With r²SCAN, we obtain for GaZn3Ag2 [P-1, No. 2] a computed E_gap of 0.00 eV.
With r²SCAN, we obtain for Au3Ta [P4/mmm, No. 123] a computed E_gap of 0.00 eV.
Calculations on cubic ZrOS (start: HSE06) with GW (G0W0@HSE06) yield a computed E_gap of 4.05 eV.
Calculations on SnTe2 [P6_3mc, No. 186] with HSE06 yield a computed E_gap of 0.00 eV.
Calculations on TaNpO6 [C2/m, No. 12] with HSE06 yield a computed E_gap of 2.51 eV.
With r²SCAN, we obtain for Au4VSc [P4/mmm, No. 123] a computed E_gap of 0.00 eV.
Calculations on Al2CdSeTe3 [P1, No. 1] with HSE06 yield a computed E_gap of 2.50 eV.
With HSE06, we obtain for IrPSe [P21/c] a computed E_gap of 1.80 eV.
With LDA, we obtain for Ca2Ge [Fm-3m] (-0.75% biaxial strain in the (001) plane) a computed E_gap of 0.49 eV.
With HSE06+D3(BJ), we obtain for C10H10Cl2CdN6O2 [P-1, No. 2] (at a pressure of 3 GPa) a computed E_gap of 3.55 eV.
Calculations on YAgK2Br6 [P2_1/c, No. 14] with r2SCAN+rVV10 yield a computed E_gap of 3.65 eV.
Calculations on ZrSSe [P2_1/m, No. 11] with r2SCAN+SOC yield a computed E_gap of 0.79 eV. In the lab, ZrSSe (P-3m1) shows a band gap of 1.46 eV (single crystal, n-type, approximate).
Calculations on LaCuAuGe2 [I-4m2] with HSE06 yield a computed E_gap of 0.00 eV.
With GW (G0W0@r2SCAN), we obtain for CoS2C2N2 [C2/m, No. 12] a computed E_gap of 1.06 eV. As measured, CoS2C2N2 (C2/m) has a band gap of 3.2 eV (powder, diffuse reflectance).
Calculations on LiBaEuO3 [Cmcm] with HSE06 yield a computed E_gap of 3.34 eV.
With r2SCAN+rVV10, we obtain for YNaKCl5 [C2/c, No. 15] a computed E_gap of 5.31 eV.
Calculations on HCdOF [Pmn2_1, No. 31] with SCAN0 yield a computed E_gap of 4.66 eV.
With HSE03+SOC, we obtain for WZrGe2Si2 [P4mm, No. 99] a computed E_gap of 0.00 eV.
Calculations on Ag3Rb2FrSb2 [R-3m, No. 166] with rev-vdW-DF2 yield a computed E_gap of 1.11 eV.
Calculations on CuRhCaGe2 [I-4m2, No. 119] with r²SCAN yield a computed E_gap of 0.00 eV.
Calculations on ordered Mg0.2Hg0.4Zn0.4O [R3m, No. 160] with PBEsol yield a computed E_gap of 0.00 eV.
Calculations on C16H14N4S2 [Pc, No. 7] with HSE06 yield a computed E_gap of 3.94 eV.
Calculations on Cd2Hg3ZnS6 [Cm] with r²SCAN yield a computed E_gap of 0.66 eV.
With HSE06, we obtain for Mn2KRb2F7 [I4/mmm, No. 139] a computed E_gap of 5.02 eV.